Simulation summary

Q: What does GGA-PBE give for ThOs2 (space group P63/mmc) (no spin)?
A: The volume per atom is 19 A^3/atom.
Experiment gives ThOs2 (Fd-3m) a volume of 19.13 Å³/atom (diffraction).